{"compound": "Na3Mn2BiO6", "space_group": "C2/m, No. 12", "system": "at 5 GPa", "method": "GGA-PBEsol", "magnetic moment [Bohr magnetons per atom]": 0.00}
{"compound": "anhydrous copper nitroprusside (FeCuC5N6O)", "system": "-1.2% biaxial strain in the (001) plane", "method": "WC", "magnetic moment [Bohr magnetons per atom]": 0.07}
{"compound": "A-site-ordered perovskite NdCu3Fe4O12", "method": "r²SCAN+U", "remark": "4f moments left out", "magnetic moment [Bohr magnetons per atom]": 0.00}
{"compound": "Tutton salt Tl2Cu(SeO4)2·6H2O", "method": "r²SCAN", "magnetic moment [Bohr magnetons per atom]": 0.03}
{"compound": "petedunnite (CaZnSi2O6)", "method": "r²SCAN", "magnetic moment [Bohr magnetons per atom]": 0.00}
{"compound": "YC3N5", "space_group": "P-1, No. 2", "method": "r²SCAN+rVV10", "magnetic moment [Bohr magnetons per atom]": 0.00}
{"compound": "Y8Zn2In", "space_group": "C2/m, No. 12", "method": "r²SCAN", "magnetic moment [Bohr magnetons per atom]": 0.00}
{"compound": "Mn4Co8Ga3Si", "space_group": "R-3m, No. 166", "method": "r²SCAN", "remark": "the magnetic order is undecided", "magnetic moment [Bohr magnetons per atom]": 1.11}
{"compound": "MnFeCo2Ga4", "space_group": "C2/m", "method": "r²SCAN", "magnetic moment [Bohr magnetons per atom]": 0.00}
{"compound": "ZnPt2O6", "space_group": "P-31m, No. 162", "method": "r²SCAN", "magnetic moment [Bohr magnetons per atom]": 0.22}
{"compound": "(001)-oriented NiAu surface", "space_group": "P4/nmm, No. 129", "system": "6.9 Å film", "method": "r²SCAN+rVV10", "magnetic moment [Bohr magnetons per atom]": 0.40}
{"compound": "CsSmSiS4", "space_group": "P2_12_12_1, No. 19", "method": "HSE", "remark": "4f moments left out", "magnetic moment [Bohr magnetons per atom]": 0.00}
{"compound": "Fe5V(PO4)6", "space_group": "P1", "method": "r²SCAN+U", "magnetic moment [Bohr magnetons per atom]": 0.14}
{"compound": "Sr5Ta4O15", "space_group": "P-3m1, No. 164", "method": "r²SCANh", "magnetic moment [Bohr magnetons per atom]": 0.00}
{"compound": "MnCoNiSn", "space_group": "P4/nmm, No. 129", "method": "r²SCAN", "magnetic moment [Bohr magnetons per atom]": 1.33, "lab value": "MnCoNiSn (F-43m): saturation moment per atom 1.2 μB (5 K, magnetisation isotherm to 50 kOe)"}
{"compound": "CaYFe2O5", "space_group": "P4/mmm, No. 123", "method": "GGA-PBEsol", "magnetic moment [Bohr magnetons per atom]": 0.71}
{"compound": "CoAl6", "space_group": "R-3m, No. 166", "system": "spins ferromagnetic", "method": "r²SCAN", "magnetic moment [Bohr magnetons per atom]": 0.11}
{"compound": "ZnIn22SnO32", "space_group": "R3m, No. 160", "method": "r²SCAN+rVV10", "magnetic moment [Bohr magnetons per atom]": 0.00}
{"compound": "NbMoSeTe3", "space_group": "P3m1, No. 156", "system": "+3% biaxial strain in the (0001) plane", "method": "rVV10", "remark": "doubtful: two programs disagree under rVV10", "magnetic moment [Bohr magnetons per atom]": 0.10}
{"compound": "TiV2O6", "space_group": "Cm, No. 8", "method": "r²SCAN+U", "magnetic moment [Bohr magnetons per atom]": 0.00}
{"compound": "1T-VSe2", "method": "rMGGAC", "magnetic moment [Bohr magnetons per atom]": 0.36}
{"compound": "CePt", "space_group": "Cmcm, No. 63", "method": "vdW-DF3-opt2", "magnetic moment [Bohr magnetons per atom]": 0.30}
{"compound": "Sr7CaIr2O12", "space_group": "R32, No. 155", "method": "r²SCAN", "magnetic moment [Bohr magnetons per atom]": 0.09}
{"compound": "FeCoPt2Ni4", "space_group": "P-4m2", "method": "r²SCAN", "magnetic moment [Bohr magnetons per atom]": 1.10}
{"compound": "Co7Ag", "space_group": "Fm-3m, No. 225", "method": "DFT-LDA", "magnetic moment [Bohr magnetons per atom]": 1.37}
{"compound": "FeNi2Zn", "space_group": "P4/mmm, No. 123", "method": "r²SCAN", "magnetic moment [Bohr magnetons per atom]": 0.97}
{"compound": "high-temperature monoclinic BiPO4", "method": "r²SCAN+rVV10", "magnetic moment [Bohr magnetons per atom]": 0.00}
{"compound": "Ca3BN3", "space_group": "P4/mmm, No. 123", "method": "r²SCAN", "magnetic moment [Bohr magnetons per atom]": 0.00}
{"compound": "K3TiS3", "space_group": "C2/m, No. 12", "method": "r²SCAN+rVV10", "magnetic moment [Bohr magnetons per atom]": 0.00}
{"compound": "MnAl", "space_group": "P4/mmm, No. 123", "system": "at 10 GPa", "method": "rVV10", "magnetic moment [Bohr magnetons per atom]": 0.89}
{"compound": "Ir3Co", "space_group": "Pm-3m, No. 221", "system": "on the lattice of Ir3Rh", "method": "GGA-PBEsol", "magnetic moment [Bohr magnetons per atom]": 0.00}
{"compound": "La3PdAlS7", "space_group": "P6_3, No. 173", "method": "r²SCAN", "magnetic moment [Bohr magnetons per atom]": 0.00}